SmMo6S8 (rhombohedral, R-3, Z = 3, hexagonal axes) | measured | conventional cell volume 813.6 Å³, or 18.08 Å³ per atom
ScP3O9 (I-43d, Z = 16, diffraction) | measured | conventional cell volume 2961 Å³, or 14.24 Å³ per atom
CaCo2P2 (I4/mmm, Z = 2) | measured | conventional cell volume 142.8 Å³, or 14.28 Å³ per atom
GeO2 (P42/mnm, Z = 2, diffraction) | measured | conventional cell volume 55.33 Å³, or 9.22 Å³ per atom
SrLiSbS3 (P21/c, 24 atoms per cell, 296 K, diffraction) | measured | conventional cell volume 580.4 Å³, or 24.18 Å³ per atom
SrClF (P4/nmm, Z = 2) | measured | conventional cell volume 118.5 Å³, or 19.74 Å³ per atom
Cs2(AuBr2)(AuCl4) (tetragonal distorted perovskite, I4/mmm, 20 atoms per cell, powder X-ray diffraction) | measured | conventional cell volume 626.8 Å³, or 31.34 Å³ per atom
RbGd2Ag3Te5 (Cmcm, Z = 4, 293 K, diffraction) | measured | conventional cell volume 1345 Å³, or 30.57 Å³ per atom
Nb5Si3 (D8_8, P63/mcm, Z = 2) | measured | conventional cell volume 256.6 Å³, or 16.04 Å³ per atom
CsLi2H6N3 (Cmcm, Z = 4, diffraction) | measured | conventional cell volume 529.8 Å³, or 11.04 Å³ per atom
NdMnAsO (P4/nmm, Z = 2, quoted from Nientiedt et al. 1997) | measured | conventional cell volume 145.8 Å³, or 18.22 Å³ per atom
C8H10N4NiO6S2 (P-1, Z = 1, 300 K, diffraction) | measured | conventional cell volume 309.6 Å³, or 9.99 Å³ per atom